crystal, symmetry, case, functional, remark, result, measured
orthorhombic CsTmZnTe3, "Cmcm, No. 63", "cesium vacancy defect, under the most favorable growth conditions for the defect", r²SCAN+rVV10 with HSE06 band edges, -, midgap formation energy 0.03 eV, -
orthorhombic Nb6Mo5Ru, "Immm, No. 71", -, r2SCAN meta-GGA, -, ε2^inter(0.5 eV) 81; ε2^inter(0.75 eV) 45; ε2^inter(1 eV) 36; ε2^inter(1.25 eV) 34; ε2^inter(1.5 eV) 30; ε2^inter(2 eV) 27, -
tetragonal VCo4Ge6, "I-42m, No. 121", -, r2SCAN meta-GGA, -, net spin moment 0.30 μB/atom, -
amorphous Y–O (40 at.% Y and 60 at.% O), -, "aluminum substituting for yttrium, averaged over sites", HSE06 hybrid DFT, this method failed its lab check; a learned potential made the glass; the carrier often lies away from the defect, (+/0) defect level above the top of the valence band 0.91 eV; (+/0) defect level below the bottom of the conduction band 4.29 eV; (0/−) defect level above the top of the valence band 4.80 eV; (0/−) defect level below the bottom of the conduction band 0.39 eV, -
monoclinic ScCo7Ga16, "C2/m, No. 12", -, r2SCAN meta-GGA, -, elastic shear modulus 54 GPa; E 139 GPa, -
tetragonal C4H6CuN3, "I-42d, No. 122", -, r²SCAN+rVV10, -, mean atoms-in-molecules (AIM) basin volume for Cu 17.2 Å³; mean atoms-in-molecules (AIM) basin volume for C 8.0 Å³; mean atoms-in-molecules (AIM) basin volume for N 12.5 Å³; mean atoms-in-molecules (AIM) basin volume for H 5.9 Å³, -
triclinic BaAg2SiSe3S, "P1, No. 1", -, r²SCAN and r²SCAN+rVV10, signs depend on the cell's orientation, lattice contribution to the linear electro-optic coefficient r43 2.49 pm/V; lattice contribution to the linear electro-optic coefficient r11 -1.39 pm/V; lattice contribution to the linear electro-optic coefficient r22 -1.16 pm/V; lattice contribution to the linear electro-optic coefficient r32 1.23 pm/V; lattice contribution to the linear electro-optic coefficient r53 1.47 pm/V; lattice contribution to the linear electro-optic coefficient r21 1.24 pm/V, -
HfRhCu2, I4/mmm, (112) surface, r²SCAN+rVV10, -, surface formation energy 2.20 J/m², -
1T-platinum disulphide, -, "hydrogen interstitial defect, under the most favorable growth conditions for the defect", r²SCAN+rVV10 with HSE06 band edges, further charges may be stable, midgap formation energy 1.46 eV, -
orthorhombic zinc monoxide, "Cmc21, No. 36", temperature: 300, "Boltzmann equation in PET-MAD, on a structure that the potential relaxed and DFT didn't", -, "MLIP-BTE ⟨κ_lat⟩ at 300 K 14.98 W/mK; highest principal lattice thermal conductivity at 300 K from the Peierls–Boltzmann equation with a machine-learned force field 16.70 W/mK; lattice contribution to the thermal conductivity at 300 K, minimized over direction (Boltzmann equation, ML interatomic potential) 13.27 W/mK; lattice thermal conductivity anisotropy ratio κ_max/κ_min at 300 K (BTE, machine-learned potential) 1.26; MLIP-BTE average κ_lat at 300 K with no isotope scattering 15.64 W/mK; average phonon broadening relative to mode frequency at 300 K from the BTE with a machine-learning force field 1.72 %", ZnO (P63mc): thermal conductivity 0.6 W/(cm K)
Fm-3m Ag(100) on P4mm PbTiO3(100), -, -, r²SCAN+rVV10, this method failed a lab check: work of separation, interface separation energy 1.07 J/m², -
Mg2Co5B4, Fmmm, -, r2SCAN meta-GGA, the magnetic order is undecided, maximum magnetic moment on an individual atom 0.56 μB; saturation magnetization 0.09 T; magnitude of the spin polarization at the Fermi level 56 %; magnetic energy difference ΔE = E_other − EFM (lowest-energy other order) 0.0 meV per magnetic atom, -
tetragonal Ni6CoSi7, "P4/mmm, No. 123", -, HSE06 hybrid DFT, -, theoretical band gap 0.00 eV, -
chalcopyrite copper thiogallate, -, -, r2SCAN meta-GGA, -, frequency of the strongest IR mode 327 cm^-1; highest infrared intensity among the vibrational modes 344 km/mol; sum of IR intensities 946 km/mol; largest ωLO among the polar modes 390 cm^-1, -
L10 CoNi, -, -, r2SCAN meta-GGA, -, vib. free energy (50 K) 39 meV per atom; vib. free energy (100 K) 37 meV per atom; vib. free energy (200 K) 25 meV per atom; vib. free energy (298 K) 2 meV per atom; vib. free energy (600 K) -111 meV per atom; vib. free energy (1000 K) -318 meV per atom, -
beta-trilithium tantalate, -, hole-type charge carriers, r²SCAN + SOC, -, thermopower at 300 K for a doping level of 1e+18 cm⁻³ 754 uV/K; thermopower at 300 K for a doping level of 1e+19 cm⁻³ 556 uV/K; thermopower at 300 K for a doping level of 1e+20 cm⁻³ 360 uV/K; thermopower at 300 K for a doping level of 1e+21 cm⁻³ 175 uV/K, -
Zr2Pd2Ga3, C2/m, -, r2SCAN meta-GGA, -, nearest-neighbour bond length d(Pd–Ga) 2.53 Å; Ga–Ga nearest-neighbor distance 2.56 Å; nearest-neighbour bond length d(Zr–Ga) 2.79 Å, -
monoclinic FeSb2Se4, "C2/m, No. 12", -, r²SCAN+rVV10, -, cv at 298 K 0.274 J/g·K, -
orthorhombic Zr3Rh4Ge2Si2, "Immm, No. 71", -, r2SCAN meta-GGA, -, electronic density of states at the Fermi level N(EF) 0.48 per eV per atom, -
orthorhombic Ni4SnAs3, "Imm2, No. 44", -, r2SCAN meta-GGA, -, elastic shear modulus 56 GPa; E 150 GPa, -
rhombohedral Gd7O12, "R-3, No. 148", -, r2SCAN meta-GGA, -, V/N 14.7 A^3/atom, -
Ge11Si5O32, P-4, -, evGW0, -, theoretical band gap 8.43 eV, -
Ti3S4Te2, C2/m, -, r²SCAN+D3(BJ), -, theoretical band gap 0.00 eV, -
rhombohedral barium metastannate, "R-3, No. 148", at a pressure of 20 GPa, DFT-LDA, -, V/N 13.2 A^3/atom, BaSnO3 (Pm-3m) at ambient pressure: volume 13.87 Å³/atom (diffraction)
orthorhombic dicobalt arsenide, "Amm2, No. 38", -, r2SCAN meta-GGA, -, log-log slope of magnetic moment versus volume 1.78; bulk modulus under hydrostatic loading 169 GPa, -
rhombohedral TaSeS, "R3m, No. 160", "SL with (m, n) = (1, 1)", DFT-LDA, -, density of states N(E) averaged over approximately EF ± 0.4 eV 0.471 states/eV per atom, -
orthorhombic ZrSnO4, "Cmmm, No. 65", hole-type charge carriers, r²SCAN + SOC, -, thermopower at 300 K for a doping level of 1e+18 cm⁻³ 567 uV/K; thermopower at 300 K for a doping level of 1e+19 cm⁻³ 370 uV/K; thermopower at 300 K for a doping level of 1e+20 cm⁻³ 183 uV/K; thermopower at 300 K for a doping level of 1e+21 cm⁻³ 56 uV/K, -
Hf4Al11Si, Pmmm, "(010) surface, ending in Hf2Al6 over Hf2Al5Si and, on the other side, ending in Hf2Al5Si over Hf2Al6", r2SCAN meta-GGA, -, averaged surface energy E_surf 1.64 J/m²; directionally averaged mean tensile surface stress f 3.0 N/m, -
rhombohedral AcHICl, "R3m, No. 160", -, r²SCAN+rVV10, -, elastic modulus c11 75.9 GPa; elastic modulus c12 18.9 GPa; elastic modulus c13 10.8 GPa; elastic modulus c33 22.7 GPa; elastic modulus c44 8.2 GPa; elastic modulus c14 1.9 GPa, -
cubic Ir(110)/monoclinic Sc2Si2O7(110), -, -, r²SCAN+rVV10, -, shortest interatomic distance across the interface 2.11 Å; interface dipole (ID) 0.55 eV, -
RbNpO2(CO3), Pmn21, -, r²SCAN+U, -, magnitude of ms(Np) with SOC 1.51 μB; net spin moment with SOC 1.93 μB per formula unit, -
sulvanite-type copper vanadium telluride, -, -, HSE06 + SOC, -, ni(600 K) 8.7e+15 cm⁻³; ni(900 K) 4.9e+17 cm⁻³, -